First-principles data

When Ba$_{2}$SrAl$_{2}$As$_{4}$ (space group C2/m) is calculated with r²SCAN+rVV10, the volume is 27.9 Å³/atom.

When C$_{2}$H$_{5}$O$_{5}$P (space group P2$_{1}$2$_{1}$2$_{1}$) is calculated with r²SCAN+rVV10, the electrons per atom (filled shells, C 2p) is 2.5, the band centre from the valence band top (filled shells, C 2p) is -4.36 eV, the electrons per atom (filled shells, H 1s) is 0.5, the band centre from the valence band top (filled shells, H 1s) is -5.81 eV, the electrons per atom (filled shells, P 3p) is 1.3 and the band centre from the valence band top (filled shells, P 3p) is -5.25 eV.

When ScAlO$_{3}$ perovskite is calculated with revTPSS, the lattice constant a is 5.246 Å, the lattice constant b is 7.225 Å and the lattice constant c is 4.941 Å. Experimentally, it has a = 5.231, b = 7.2, c = 4.936 Å (293 K, diffraction, on the paper's own axes).

We ran r²SCAN+rVV10 on CaBi2Cu2O4Te2 (space group I4/mmm) and found that its calculated band gap with spin-orbit coupling is 0.00 eV.

We ran r²SCAN on K$_{2}$AgIrH$_{6}$ (space group P$\bar{3}$m1) and found that its volume is 15.2 Å³/atom.

We ran r²SCAN on ScGe$_{2}$(021) surface (space group Cmcm) and found that its work function is 4.70 eV.

We ran r²SCAN on La$_{3}$Ir$_{2}$Si$_{4}$ (space group C2/m) and found that its nearest neighbours (Ir–Si) is 2.36 Å, its nearest neighbours (La–Si) is 3.17 Å and its nearest neighbours (La–Ir) is 3.18 Å.

We ran r²SCAN+rVV10 on C21H14N2O3 (space group P21) and found that its electrons per atom (filled shells, N 2p) is 3.5 and its band centre from the valence band top (filled shells, N 2p) is -4.93 eV.

We ran PBEsol+D3(BJ) on a neutral Ga antisite on the P site (Ga$_\text{P}$) (next to 1 Ga and 3 In) in InGa$_{2}$P$_{3}$ (space group Pmn2$_{1}$) (24-atom supercell, referenced to the pure elements) (remark: doubtful: it includes the strain energy of another functional's geometry) and found that its formation energy is 2.07 eV.

We ran an optimally tuned hybrid with spin-orbit coupling on Sr(SH)Br (space group P6$_{3}$mc) and found that its calculated band gap is 6.90 eV.

When Na$_{3}$BrI$_{2}$ (space group Imm2) is calculated with HSE06, the calculated smallest direct gap is 4.715 eV.

When chromatite (CaCrO$_{4}$) (T = 300 K) is calculated with r²SCAN, the lattice thermal conductivity within one 100 nm grain (a) is 3.7 W/(m K), the lattice thermal conductivity within one 100 nm grain (b) is 3.7 W/(m K) and the lattice thermal conductivity within one 100 nm grain (c) is 5.0 W/(m K).

When SiO$_{2}$ (space group P6$_{3}$22) (-2.4% uniaxial strain parallel to [11$\bar{2}$0]) is calculated with HSE06, the volume is 15.6 Å³/atom. Experiment gives unstrained SiO2 (P3121) a volume of 12.58 Å³/atom (diffraction).

We ran r²SCAN on Y$_{2}$ScZnO (space group P4/mmm) and found that its electrons per atom (filled shells, Y 4d) is 2.3, its band centre from the Fermi level (filled shells, Y 4d) is -1.79 eV, its electrons per atom (filled shells, Sc 3d) is 1.8, its band centre from the Fermi level (filled shells, Sc 3d) is -1.60 eV, its electrons per atom (filled shells, Zn 3d) is 9.9 and its band centre from the Fermi level (filled shells, Zn 3d) is -6.76 eV.

We ran rSCAN on CoNi3Si4 (space group Pmc21) and found that its calculated band gap is 0.00 eV.

When Hf$_{5}$O$_{2}$N$_{5}$ (space group Cm) is calculated with r²SCAN, the electrons per atom (filled shells, Hf 5d) is 2.0, the band centre from the Fermi level (filled shells, Hf 5d) is -5.29 eV, the electrons per atom (filled shells, O 2p) is 4.9, the band centre from the Fermi level (filled shells, O 2p) is -6.28 eV, the electrons per atom (filled shells, N 2p) is 4.2 and the band centre from the Fermi level (filled shells, N 2p) is -4.62 eV.